Compound & Symmetry & System & Functional & Result & measured \\
\hline
zirconium(IV) sulfide (ZrS2) & R-3m, #166 & -1.5% biaxial strain in the (0001) plane & r2SCAN+D3(BJ) & lattice constant a 3.619 Å; c-axis length 18.04 Å; crystal density 3.783 g/cm³; ⟨d_NN⟩ 2.551 Å; minimum first-shell coordination distance d_min of S 2.551 Å; maximum first-shell bond length around sulfur 2.551 Å & unstrained ZrS2 (P-3m1): density = 3.82 g/cm³ (pycnometry) \\
hexagonal ReB2 & P63/mmc & - & r2SCAN+D3 & lattice constant a 2.893 Å; c-axis length 7.444 Å & a = 2.9, c = 7.478 Å (hexagonal, powder) \\
rhodium sesquisulfide (Rh2S3) & Pbcn, #60 & - & revTPSS & lattice constant a 8.486 Å; b lattice parameter 5.995 Å; c-axis length 6.144 Å & a = 8.462, b = 5.985, c = 6.138 Å (diffraction, on the paper's own axes) \\
tetragonal BaTiO3 & P4mm & - & revPBE & lattice constant a 3.992 Å; c-axis length 4.346 Å & a = 3.992, c = 4.036 Å (ferroelectric tetragonal perovskite, 300 K) \\
As1 C2 Hf4 In1 & P-6m2, #187 & - & DFT (r2SCAN) & lattice constant a 3.369 Å; c-axis length 13.62 Å & - \\
Ba5Nb4O15 & P-3m1 & Ni substituting for Nb (3-fold site), 1 in 4 & hybrid DFT (HSE06) & lattice constant a 5.732 Å; c-axis length 11.70 Å; mean dopant–neighbour distance over the 3 closest atoms 1.741 Å; per-atom volume change ΔV/V_0 -3.011 % & - \\
damiaoite (PtIn2) & - & Co(In) defect, 1 in 16 & DFT (r2SCAN) & lattice constant a 6.371 Å; mean dopant–neighbour distance over the 4 closest atoms 2.698 Å; per-atom volume change ΔV/V_0 -1.516 % & - \\
γ-titanium aluminide & P4/mmm, #123 & - & PBE0 & lattice constant a 2.812 Å; c-axis length 4.114 Å & TiAl (tetragonal P4/mmm): a = 2.831, c = 4.067 Å (phase in multiphase Ta-doped Ti-Al alloy, XRD Rietveld refinement) \\